First-principles data

[HSE06] Y3MoO7 (C2221): maximum absolute local magnetic moment on Mo (atomic-sphere integration) = 0.52 μ_B
[r²SCAN] Li4Y3SbS8 (R-3m): E(VB) − E(VB−1) = 1.19 eV
[SevenNet-l3i5 (machine-learned potential)] FeNi3 (I4/mmm) (remark: not the ground state): cell volume per atom = 11 A^3/atom [measured: FeNi3 (Pm-3m): volume 11.14 Å³/atom (diffraction)]
[HSE06] C2F4 (P21/c): calculated band-gap energy = 6.4 eV